## Ba<sub>3</sub>Au<sub>2</sub>Zn<sub>2</sub> intermetallic (Immm, no. 71)
r2SCAN results
E<sub>form</sub>: -0.54 eV per atom

## tetragonal Mn<sub>2</sub>Sb (P4/nmm, no. 129)
HSE06 results
E<sub>form</sub>: -0.21 eV per atom
observed: formation enthalpy -0.095 eV per atom (at 298 K, by direct synthesis calorimetry)

## niobium tungsten titanium carbide (Nb<sub>3</sub>WTi<sub>2</sub>C<sub>6</sub>) (C2/m, no. 12)
SevenNet-0 (machine-learned potential) results
E<sub>form</sub>: -0.58 eV per atom

## sodium calcium iridium oxide (Na<sub>2</sub>Ca<sub>2</sub>IrO<sub>6</sub>) (C2/m, no. 12)
r2SCAN results
E<sub>form</sub>: -1.98 eV per atom